Task: estimate the HSE06+SOC result for electrons in BaSbO(BO3) (Pnma).
Answer: Seebeck coefficient α for a doping density of 1e+18/cm³ at 600 K -666 μV K⁻¹, Seebeck coefficient α for a doping density of 1e+19/cm³ at 600 K -469 μV K⁻¹, Seebeck coefficient α for a doping density of 1e+20/cm³ at 600 K -279 μV K⁻¹ and Seebeck coefficient α for a doping density of 1e+21/cm³ at 600 K -126 μV K⁻¹

Task: estimate the r²SCAN+U+rVV10 result for MnF3·3H2O (P21/c).
Answer: Js 0.38 T

Task: estimate the HSEsol result for Al2Si34C35O (Amm2).
Answer: magnetic moment per atom 0.0 μB/atom

Q: What does r²SCAN+U+rVV10 give for TlGeVCl6 (P312)?
A: The V/N is 28 Å3/atom.

Task: estimate the HSE06+SOC result for holes in stannite-type Cu2HgSiTe4.
Answer: Seebeck coefficient α for a doping density of 1e+18/cm³ at 900 K 144 μV K⁻¹, Seebeck coefficient α for a doping density of 1e+19/cm³ at 900 K 384 μV K⁻¹, Seebeck coefficient α for a doping density of 1e+20/cm³ at 900 K 212 μV K⁻¹ and Seebeck coefficient α for a doping density of 1e+21/cm³ at 900 K 91 μV K⁻¹

Q: What does r²SCAN give for PrErCu2O2S2 (P4mm)?
A: The formation energy is -2.2 eV atom⁻¹.

Task: estimate the r²SCAN result for Ti3O2 (R-3c).
Answer: modulus of rigidity 120 GPa and modulus of elasticity in tension 304 GPa

Task: estimate the r²SCAN result for 51R-silicon carbide (+3.6% uniaxial strain along [0001], other dimensions held) (remark: doubtful: the result may have an error that comes from the set-up or the analysis).
Answer: electron effective mass 0.60 m₀
Experimentally, unstrained SiC (α, P63mc) has an electron mass of 0.6 m_e (averaged effective mass).

Q: What does PBEsol give for MgScInS4 (Imma)?
A: The bulk modulus B is 75 GPa.

Task: estimate the r²SCAN result for Sc4Ir2PtZn (R-3m) (remark: metallic, and in good metals electrons carry most of the heat).
Answer: K/G 2.49, vl 4.74 km s⁻¹, S-wave velocity VS 2.42 km s⁻¹, average elastic wave velocity vm 2.71 km s⁻¹, Debye temperature 313 K and minimum lattice thermal conductivity κ_min 0.80 W m-1 K-1

Task: estimate the PBEsol result for Sn substituting for Si (next to 5 Si, 1 Ta and 4 W) in TaW2Mo2Si10 (I4/mmm) (2.5% Sn).
Answer: DOS near EF (about ±0.4 eV) 0.183 states/eV per atom

Q: What does r²SCAN+rVV10 give for P6/mmm La10Si8O3(10-10) on C2/c SrGa4O7(100)?
A: The shortest interatomic distance across the interface is 1.85 Å and the interface dipole is -2.30 eV.

Q: What does optB86b-vdW give for NbAu5 (Cmmm)?
A: The V/N is 18 Å3/atom.

Task: estimate the r²SCAN result for Ti4Mo2In3C3 (C2/c).
Answer: Mo-site Vzz 3.02 ×10²¹ V/m², η of the EFG at Mo 0.39, magnitude of e²qQ/h at the Mo site 1.61 MHz and highest-frequency Mo NQR line 0.469 MHz

Task: estimate the r²SCAN result for Ti2Rh2BiSb (Pm).
Answer: shortest Ti–Rh bond length 2.58 Å, shortest Rh–Sb bond length 2.63 Å and shortest Rh–Bi bond length 2.68 Å

Q: What does r²SCAN give for MnNi4Ga3 (R-3m)?
A: The modulus of rigidity is 52.8 GPa, the modulus of elasticity in tension is 144 GPa, the Poisson coefficient is 0.36, the density is 8.64 g/cm^3, the modulus of hydrostatic compression is 170 GPa and the universal anisotropy index A^U is 4.8.

Task: estimate the r²SCAN result for LaCuAgSi2 (I-4m2).
Answer: shortest Si–Si distance 2.38 Å, shortest Ag–Si bond length 2.53 Å, shortest Cu–Si bond length 2.53 Å and shortest La–Si bond length 3.22 Å

Task: estimate the r²SCAN result for Yb3LuNiCu3Sn4 (Pmc21).
Answer: modulus of rigidity 44 GPa and modulus of elasticity in tension 111 GPa

Q: What does r²SCAN give for SrLaPd2As2 (P-3m1)?
A: The bulk modulus B is 82 GPa.

Q: What does r²SCAN+U give for the (10-11) surface plane of nickel trifluoride (R-3) (outermost layer half a layer of Ni, subsurface F, from the bulk band edges) (remark: The electron affinity lies outside the usual range, so it may be wrong)?
A: The valence band maximum below the vacuum level is 10.7 eV.

Task: estimate the r²SCAN+U shifted to the HSE06 gap result for VP2O7 (P-1).
Answer: n(0) 1.76, electronic dielectric constant 3.10, refractive index n (λ = 589 nm) 1.83, long-wavelength birefringence 0.112, birefringence value (Δn) at λ = 589 nm 0.136 and Vd 11

Q: What does r²SCAN give for Y3RhPtIn3Ge (P-6)?
A: The unscreened Drude plasma energy is 3.17 eV, the minimum principal-axis bare plasma energy ħω_p,min is 2.45 eV, the position of the lowest plasmon resonance is 13.69 eV, the αs (opaque sample) is 48 %, the visible transmittance T_vis at a film thickness of 10 nm is 24 % and the bandwidth of hyperbolic dispersion is 0.00 eV.

Q: What does r²SCAN+rVV10 give for YInSe3 (R3m)?
A: The elastic constant C11 is 76.3 GPa, the elastic constant C12 is 30.9 GPa, the elastic constant C13 is 19.4 GPa, the elastic constant C33 is 49.3 GPa, the elastic constant C44 is 10.9 GPa and the elastic constant C14 is 0.2 GPa.

Task: estimate the r²SCAN+SOC result for holes in RuMo2Se4 (P-1) (remark: The undoped crystal's own electrons and holes change the coefficient by 10 μV/K or more up to 10¹⁸ per cm³ at 600 K and up to 10¹⁹ at 900 K, and the second set's often at heavier doping and lower temperature too. Those values, of which some even have their sign reversed, hang on the gap, and on giving electrons and holes the same relaxation time. r2SCAN usually makes a gap too narrow. HSE06 gives these bands a gap of 0.85 eV).
Answer: Seebeck coefficient α for a doping density of 1e+18/cm³ at 600 K 346 μV K⁻¹, Seebeck coefficient α for a doping density of 1e+19/cm³ at 600 K 400 μV K⁻¹, Seebeck coefficient α for a doping density of 1e+20/cm³ at 600 K 221 μV K⁻¹ and Seebeck coefficient α for a doping density of 1e+21/cm³ at 600 K 97 μV K⁻¹

Q: What does r²SCAN with HSE06 band edges give for an In-on-Cu antisite in chalcopyrite copper indium sulfide (in the growth that favours it most) (remark: further charges may be stable)?
A: The defect formation energy at mid-gap is 0.48 eV.

Q: What does r²SCAN+U give for GdNiO3 (Pnma)?
A: The formation energy is -2.4 eV atom⁻¹.

Q: What does HSE06 give for YZrZnCd (I4/mmm)?
A: The minimum optical phonon frequency ω_min at the Γ point (imaginary modes negative) is 67.47 cm-1.

Q: What does r²SCAN give for Ca4SbAsO (I4mm) (at 600 K)?
A: The frequency at 50% cumulative lattice thermal conductivity for 100 nm grains is 64 cm-1 and the frequency at 90% cumulative lattice thermal conductivity for 100 nm grains is 247 cm-1.

Task: estimate the PBEsol+SOC result for the (101) surface plane of U2N2Te (I4/mmm) (11.0 Å film).
Answer: γ_surf 1.3 J/m^2

Q: What does r²SCAN give for TlSb(AsO4)2 (P-3)?
A: The electron DOS effective mass is 0.90 m₀, the effective density of states for electrons at room temperature is 2.2e+19 cm⁻³, the energy separation to the next conduction band is 1.88 eV, the hole effective mass is 4.1 m₀, the hole density-of-states effective mass is 7.7 m₀ and the effective valence band density of states (300 K) is 5.4e+20 cm⁻³.

Task: estimate the r²SCAN result for Ca3Ag2 (Immm).
Answer: formation energy -0.2 eV atom⁻¹

Q: What does r²SCAN+rVV10 give for CaAu2F12 (P-4m2)?
A: The V/N is 16 Å3/atom.
When it is measured, the volume is 14.15 Å³/atom (diffraction).